DFT results

compound, symmetry, system, functional, remark, result, measured
C12H12N2S2, P-1, -, DFT (LDA), -, effective mass of electrons 1.36 m_e, -
Sc2Se5O13, P-1, -, r2SCAN+rVV10, -, conduction-band effective mass at 16° from [111] 3.5 m_e; conduction-band effective mass at 15° from [01−1] 4.7 m_e; conduction-band effective mass at 14° from [1−10] 6.5 m_e, -
MnS, Cmc21, on the lattice of MnSe, DFT (r2SCAN), -, maximum zone-centre vibrational frequency of the computational cell 254.3 1/cm; maximum spin magnetic moment on a single atom 4.474 μB, "unstrained MnS (α, Fm-3m): ordered moment = 5 μB (for Mn, low temperature, neutron diffraction)"
Pd9CuBi2, P4/mmm, "In substituting for Pd (site 4 of 4), 1 out of 18", DFT-PBEsol, -, electronic DOS in a window of about ±0.4 eV centered on the Fermi energy 0.433 states/eV per atom, -
orthorhombic Cu2GeSe3, -, -, vdW-DF3-opt2, -, electronic DOS in a window of about ±0.4 eV centered on the Fermi energy 0.207 states/eV per atom, -
Pt4Au2Se3S3, P3m1, -, MACE-MPA-0 (machine-learned potential), -, arithmetic mean of the Voigt and Reuss shear moduli 11.21 GPa; VRH Young's modulus 31.99 GPa; elastic stiffness constant C11 133.2 GPa; elastic stiffness constant C12 65.89 GPa; elastic stiffness constant C13 55.09 GPa; elastic stiffness constant C33 75.61 GPa, -
Cd2SnGeP4, I-4, -, DD-r2SCANH with spin-orbit coupling, -, difference between the lowest direct and fundamental band gaps (E_dir − E_g) in DD-r2SCANH 0.00 eV, -
B1 NaI(100) covered by cubic YPt3(100), -, -, r2SCAN+rVV10 with HSE06 band edges, this method failed a lab check: a barrier's change between two metals on one substrate, n-SBH 2.03 eV; p-SBH 2.44 eV, -
Pd2Ga2Al, P-3m1, -, DFT-PBEsol, without LO-TO splitting, ω_max(Γ) 311 1/cm, -
Chevrel-phase ThMo6S8, -, -, r2SCAN+rVV10, -, theoretical density 6.50 g/cm^3; energy above the convex hull of competing phases -33 meV/atom; cohesion energy 5.58 eV atom⁻¹, -
Ca3Zn4Sn4, Immm, -, DFT (r2SCAN), -, DOS(E_F) (with SOC) 0.16 per eV per atom, -
W2SeS3, Pm, -, r2SCAN+rVV10, -, Δa/a (%) per 1% ΔV/V 0.09; axial strain ε_b (%) at a volume strain of 1% 0.09; Δc/c_0 in percent at a ΔV/V_0 of 1% 0.65, -
Nb6InSi, Pm-3, -, DFT (r2SCAN), -, average Bader volume of Nb 17.0 Å^3; average Bader volume of In 20.2 Å^3; average Bader volume of Si 19.2 Å^3, -
tetragonal BaSrTi2O6(100) [perovskite (110)] grown on tetragonal SnO2(100), -, -, r2SCAN+rVV10, -, work of separation W_sep 1.86 J m⁻²; d_min (film–substrate) 2.02 Å; interface dipole potential step ΔV -1.86 eV, -
Mg4PdAg2Au, R-3m, -, DFT (r2SCAN), -, average Bader volume of Mg 5.9 Å^3; average Bader volume of Pd 29.4 Å^3; average Bader volume of Ag 26.3 Å^3; average Bader volume of Au 32.5 Å^3, -
Cu2InGaSeTe3, P1, at 6 GPa, TASK, -, computed electronic band gap 1.25 eV, -
Mo8BS16Cl3, R32, -, r2SCAN+rVV10, -, volume per atom 19.9 A^3/atom, -
alpha-quartz SiO2, P3221, As on Si's site next to Zr on Si's site, hybrid DFT (HSE06), -, total magnetic moment in charge state +1 0 μB, -
Cs2PdI2Cl4, I4/mmm, valence-band holes, HSE06 + spin-orbit coupling, -, maximum PF/τ at room temperature 12 ×10¹⁰ W/(m K² s); maximum PF/τ at 600 K 32 ×10¹⁰ W/(m K² s); maximum PF/τ at 900 K 49 ×10¹⁰ W/(m K² s), -
LaHfO2N, I212121, -, DFT (r2SCAN), -, shear modulus 99.7 GPa; E 254 GPa; negative ratio of transverse to axial strain 0.27; theoretical density 8.68 g/cm^3; bulk modulus (K) 184 GPa; universal anisotropy index A^U 0.11, -
Li5BiO5, C2/m, -, DFT (r2SCAN), -, average Bader volume of Li 3.3 Å^3; average Bader volume of Bi 11.9 Å^3; average Bader volume of O 17.3 Å^3, -
GaAlSe2, I4/mcm, -, hybrid DFT (HSE06), -, computed lowest direct bandgap 0.68 eV; computed band gap with SOC 0.58 eV, -
NiGe, P213, -, PET-MAD-S 1.6 (machine-learned potential), -, volume per atom 12.9 A^3/atom, NiGe (Pnma): volume = 13.40 Å³/atom (diffraction)
MoRu2, C2/m, uniaxial [100] strain of +1%, PET-OMat-S (machine-learned potential), -, volume per atom 14.5 A^3/atom, -